With r2SCAN, we obtain for La2HfO5 (Pnma) an average volume per atom of 16 Å³/atom.
With PBEsol+D3, we obtain for Ba3Sn5 (Cmcm) (+3% biaxial strain parallel to (001)) an average volume per atom of 35 Å³/atom. Measurements on unstrained Ba3Sn5 (Cmcm) find a volume of 34.51 Å³/atom (diffraction).
Calculations on Gd2HfO5 (Cmcm) with r2SCAN yield an average volume per atom of 16 Å³/atom.
With r2SCAN, we obtain for AgCu8 (I4/mmm) (+1.6% biaxial strain parallel to (001)) an average volume per atom of 12 Å³/atom.
With r2SCAN, we obtain for Nb5Co4Ge (Imma) an average volume per atom of 15 Å³/atom.
Calculations on PrH3 (Pmmn) with r2SCAN yield an average volume per atom of 10 Å³/atom.
With r2SCAN, we obtain for Pr2Co3Ge5 (Ibam) an average volume per atom of 17 Å³/atom.
Calculations on RbCsAu4P2 (I-4m2) with PET-OMat-S (machine-learned potential) yield an average volume per atom of 34 Å³/atom.
With r2SCAN, we obtain for BaMg12Au6 (R-3m) an average volume per atom of 22 Å³/atom.
Calculations on TiW2N (P4/nmm) with MACE-MPA-0 (machine-learned potential) yield an average volume per atom of 13 Å³/atom.
Calculations on ZrCu4In (F-43m) with r2SCAN yield an average volume per atom of 15 Å³/atom.
With rev-vdW-DF2, we obtain for ZrSnTe4 (Cmc21) an average volume per atom of 32 Å³/atom.
With HSE06, we obtain for Cr2B3 (Cmcm) an average volume per atom of 8 Å³/atom. As measured, it has a volume of 8.10 Å³/atom (diffraction).
With PBEsol, we obtain for ZrTa2N2 (P63/mmc) an average volume per atom of 13 Å³/atom.
With r2SCAN, we obtain for Hf3ZrO8 (P1) an average volume per atom of 12 Å³/atom.
With Stillinger-Weber (force field), we obtain for CdS (P42/mnm) an average volume per atom of 27 Å³/atom. In the lab, CdS (F-43m) shows a volume of 24.81 Å³/atom (diffraction).
With r2SCAN, we obtain for hexagonal Al4SiC4 an average volume per atom of 11 Å³/atom. When it is measured, the volume is 11.20 Å³/atom (298 K, diffraction).
Calculations on CaSi4C4 (R-3m) with r2SCAN yield an average volume per atom of 12 Å³/atom.
Calculations on C2INO (P-1) with r²SCAN+D3(BJ)-ATM yield an average volume per atom of 21 Å³/atom.
With PBEsol, we obtain for AgMnBr3 (C2/m) an average volume per atom of 26 Å³/atom.
With PBEsol, we obtain for CoPd3 (I4/mmm) an average volume per atom of 14 Å³/atom.
Calculations on KYTe2 (R-3m) with r²SCAN+rVV10 yield an average volume per atom of 35 Å³/atom.
Calculations on Tl4CdI6 (P4/mnc) with r²SCAN-L yield an average volume per atom of 39 Å³/atom. In the lab, it shows a volume of 37.16 Å³/atom (293 K, diffraction).
With r²SCAN+rVV10, we obtain for Ba2CuSb3 (Fmmm) an average volume per atom of 33 Å³/atom.